Simulation summary

When LiC in Immm (-0.8% biaxial strain in the (001) plane) is calculated with PBEsol, the G$_{VRH}$ is 30.19 GPa, the Young's modulus (Voigt–Reuss–Hill average) is 74.47 GPa, the strain-induced change in total energy is 0.675 meV atom⁻¹, the average in-plane stress (tensile positive) is -1.050 GPa and the Poisson's ratio ν$_H$ in the Hill approximation is 0.233. We ran PBE on LaCu$_2$SbS$_4$ in P2$_1$ and found that its net spin moment is 0.00 μ_B/atom. When In$_2$TeBr in R$\bar{3}$m is calculated with r2SCAN, from the optical spectrum, the Drude plasma energy ħω_p is 3.86 eV. When Ba2SnPbO6 in Fm-3m is calculated with PBEsol, the calculated E$_{gap}$ is 0.00 eV. When normal spinel MnGa$_2$O$_4$ is calculated with r2SCAN+U, the calculated E$_{gap}$ is 2.27 eV. When Na$_4$BaS$_2$I$_2$ in P4/mmm is calculated with PET-OMat-S (machine-learned potential), the bulk modulus K is 18 GPa. We ran HSE06@PBE on rock-salt BaO in Fm$\bar{3}$m and found that its calculated direct band gap is 3.333 eV. When it is measured, the smallest direct gap is 3.98 eV (NaCl type, single crystal, 2 K, direct gap at X point). When YCd$_2$ in I4/mmm is calculated with r2SCAN, the bulk modulus K is 59 GPa. We ran r2SCAN on RuCu$_2$Be$_3$ in P$\bar{3}$m1 and found that its volume is 9.9 Å³/atom. We ran PBEsol on Li2TbIn in Fm-3m and found that its E$_f$ is -0.32 eV/atom. We ran PBEsol+DMFT at 600 K, paramagnetic on BaLaCrO$_4$ in Cmc2$_1$ (double counting: following, kelvin: 600) and found that its paramagnetic bandgap E$_g$ calculated with DMFT is 2.3 eV, its maximum persistent local magnetic moment along one axis in the paramagnetic state (DMFT) is 2.9 μB and its maximum root-mean-square z component of the instantaneous local moment in DMFT is 3.03 μB. When TiGeO$_4$ in Cmmm is calculated with PBEsol (remark: doubtful), the calculated E$_{gap}$ is 1.27 eV. When beta-LiAl in Fd$\bar{3}$m (under uniaxial strain of +1.5% in the [111] direction) is calculated with PBEsol, the phonon-induced electrical resistivity parallel to the basal plane at 300 K is 36.13 μΩ·cm, the phonon-limited resistivity along the c axis at 300 K is 29.58 μΩ·cm, the λ is 0.284 and the conduction-electron mean free path at 300 K is 12.59 nm. In the lab, unstrained LiAl (Fd-3m) shows a resistivity of 27 μΩ cm (295 K). In the lab, unstrained LiAl (NaTl type, Fd-3m) shows a resistivity of 10 μΩ cm (approximate value). When Li$_2$Be$_5$H$_{12}$ in C2 is calculated with PBE, the calculated direct gap E$_g$^dir is 5.33 eV. When a sheet of monoclinic GaTe in C2/m (2 layers) is calculated with PET-OMAD-S+D3(BJ) (machine-learned potential), the cleaving energy is 0.52 J m-2. When ScGa$_2$AsO$_6$ in P$\bar{3}$ is calculated with r2SCAN, of the electrons alone, at long wavelengths, the optical anisotropy Δn is 0.133 and the optical index n is 1.977. We ran r2SCAN on NaBaH3 in Imma and found that its net spin moment is 0.00 μ_B/atom. We ran PBE+D3 on a (11$\bar{2}$0)-oriented In$_5$Sb$_4$Bi surface in R3m (4.6 Å thick film) (remark: doubtful: it includes the strain energy of another functional's geometry) and found that its surface formation energy is 0.44 J m-2. We ran PBE on URuSb in P$\bar{6}$2m and found that its maximum on-site magnetic moment is 1.96 μB, its J$_s$ is 0.40 T, its magnitude of the spin polarisation P at the Fermi energy is 88 % and its lowest energy among non-FM spin configurations, referenced to FM is 49 meV per magnetic atom. We ran r2SCAN on LaC in I4/mmm and found that its E$_f$ is 0.24 eV/atom. We ran r2SCAN on D022 TiAl$_3$ in I4/mmm and found that its mass density is 3.42 g cm⁻³, its E$_{hull}$ (compound itself excluded from the hull) is 10 meV atom⁻¹, its E$_{coh}$ per atom is 4.30 eV/atom and its DOS(E$_F$) is 0.39 per eV per atom. Experimentally, it has a density of 3.36 g/cm³. When ScCoSn in Fmmm is calculated with PBEsol, the a is 5.389 Å, the b lattice parameter is 8.504 Å, the c-axis lattice parameter is 9.017 Å, the mass density is 7.156 g cm⁻³, the mean distance to the closest neighbouring atom is 2.648 Å and the minimum interatomic distance is 2.627 Å. We ran PBEsol, quasi-harmonic to first order on HgPb5Bi2 in I4/mmm and found that its orientationally averaged linear TEC α at T = 300 K (GGA-PBEsol) is 28.6 ppm/K, its PBEsol Grüneisen parameter γ at 300 K is 2.96 and its PBEsol thermal pressure coefficient at 300 K is 4.18 MPa/K. We ran HSE06@PBE on MgZnO$_2$ in P3m1 (-1% biaxial strain parallel to (0001)) and found that its calculated direct band gap is 3.600 eV. Experiment gives MgZnO2 (alloy, P63mc) a band gap of 4.5 eV (film). When YRuSi$_2$ in P2$_1$/m is calculated with r2SCAN, the E$_f$ is -0.90 eV/atom. We ran PET-OMat-S (machine-learned potential) on RuNiGe$_2$ in Pmc2$_1$ and found that its volume is 14.3 Å³/atom. When KNiO2 in I-42d is calculated with r2SCAN+U, the calculated direct gap E$_g$^dir is 1.89 eV. We ran HSE06 on SiAs$_2$ in P$\bar{4}$2$_1$m and found that its calculated direct gap E$_g$^dir is 1.54 eV. When antifluorite Mg$_2$Ge in Fm$\bar{3}$m is calculated with PBEsol, the G$_{VRH}$ is 43.65 GPa, the Young's modulus (Voigt–Reuss–Hill average) is 102.9 GPa, the elastic constant C$_{11}$ is 113.7 GPa, the elastic constant C$_{12}$ is 23.22 GPa, the elastic constant C$_{44}$ is 42.64 GPa and the maximum phonon frequency at Γ (simulation cell) is 327.5 cm⁻¹. When it is measured, the shear modulus is 46.9 GPa (single crystal, isotropic average of measured single-crystal elastic constants), the C11 is 118 GPa (single crystal, 298 K, adiabatic), the C12 is 23 GPa (single crystal, 298 K, adiabatic) and the C44 is 47 GPa (single crystal, 298 K, adiabatic). We ran r2SCAN on CaZn$_2$Sb$_2$ in P$\bar{3}$m1 (under 6 GPa) and found that its volume is 23.2 Å³/atom. Measurements on CaZn2Sb2 (P-3m1) at ambient pressure find a volume of 25.50 Å³/atom (diffraction). We ran PBEsol on löllingite (FeAs$_2$) (under 20 GPa) and found that its volume is 13.3 Å³/atom. As measured, FeAs2 (Pnnm) at ambient pressure has a volume of 15.24 Å³/atom (diffraction). We ran r2SCAN on Cs$_2$YInF$_6$ in Fm$\bar{3}$m and found that its volume is 22.0 Å³/atom.